Simulation summary

MgTa4VO12 in P1
functional: r2SCAN+U
modulus of elasticity in shear: 77 GPa
tensile modulus: 191 GPa

Al₆Ge₅ in R3̄c, Al monovacancy (V_Al)
functional: r2SCAN with HSE06 band edges
zero-phonon line (ZPL) for hole capture at q = -2: 0.42 eV
structural relaxation energy after a defect of charge -2 captures a hole: 0.20 eV
mean phonon energy of the q → q + 1 hole-capture transition with q = -2: 16 meV
lower limit of the Huang-Rhys parameter for hole capture at q = -2: 12.2
classical nonradiative hole-trapping barrier (defect charge -2 before capture): 0.06 eV

TiW3Fe8 in P3m1
functional: DFT-r2SCAN
d(log moment)/d(log volume): 1.18
bulk modulus: 199 GPa

Na₄NbO₄ in I4/mmm
functional: DFT-r2SCAN
largest local moment: 0.40 μ_B
saturation magnetic polarisation Js: 0.00 T

LaAl₂B₂₈ in P1
functional: DFT-HSE06
calculated bandgap: 0.27 eV

Sr₂BiSnO₆ in P2₁/c
functional: DFT-r2SCAN
principal EFG component Vzz at the Sr site: -5.01 ×10²¹ V/m²
ηQ(Sr): 0.15
unsigned quadrupole coupling constant (QCC) of Sr: 36.9 MHz
Sr NQR frequency ν_NQR (highest line): 6.14 MHz
principal EFG component Vzz at the Bi site: -3.18 ×10²¹ V/m²
ηQ(Bi): 0.94

AgInF₄ in P2₁/c
functional: r2SCAN shifted to the HSE06 gap
calculated optical absorption onset relative to Eg: 0.90 eV
direct-transition absorption onset at α = 10 × 10⁴ cm⁻¹: 6.64 eV
α_direct at λ = 589 nm: 0.00 per μm
maximum theoretical PV efficiency for a 0.5-micrometer-thick absorber (direct absorption only): 2.4 %

rock-salt europium monoselenide
functional: DFT-PBE
V/N: 28.5 A^3/atom
measured: volume = 29.66 Å³/atom (diffraction)

Hf₂Mn₃Ir in R3̄m, biaxially strained by -3% in the (112̄0) plane
functional: SevenNet-0 (machine-learned potential)
remark: not the ground state; doubtful: it relaxed to a cell whose proportions differ from the given one's by over 8%; without LO-TO splitting
ω_max(Γ): 318 cm-1

C₆H₂₀CuN₁₀ in P1̄
functional: r2SCAN+rVV10
opposite-spin valence band edge below the VBM: 0.35 eV
spin splitting between the conduction band edges: 2.50 eV

PbP₂Te₄ in R3̄m
functional: DFT (LDA)
lowest zone-center optical phonon frequency (negative if imaginary): 47.07 cm-1

CaLa2Ta2N6 in I4/mmm
functional: DFT-r2SCAN
∂Eg/∂p: -5.0 meV/GPa
calculated dE_g/d ln V: 0.71 eV
calculated direct-gap volume deformation potential aV: 0.73 eV
bulk modulus: 144 GPa

hexagonal lanthanum trihydroxide, (101̄1) face, a half-occupied layer of H termination above O, a half-occupied layer of H and O, from the bulk band edges
functional: DFT-r2SCAN
surface electron affinity (EA): 1.08 eV

La₂RhAuZn in P2₁/m
functional: DFT-r2SCAN
unscreened plasma frequency: 2.88 eV
root-mean-square Fermi velocity: 3.64 ×10⁵ m/s
interconnect figure of merit ρλ: 22.9 ×10⁻¹⁶ Ω m²
min. plasma freq.: 2.27 eV
largest intraband plasma frequency: 3.26 eV
product of resistivity and electron mean free path along the most favourable axis: 19.0 ×10⁻¹⁶ Ω m²

AgCu₂NbSe₄ in P4̄2m, Nb monovacancy (V_Nb)
functional: DFT-HSE06
remark: further charges may be stable
charge-state transition level (3-/2-) referenced to the VBM: 1.96 eV
charge-state transition level (3-/2-) under the CBM: 0.06 eV

Ag₃Ga₂AlSe₆ in I4̄, temp. 300 K
functional: DFT-r2SCAN
ω at 50% κph accumulation: 29 cm-1
ω at 90% κph accumulation: 96 cm-1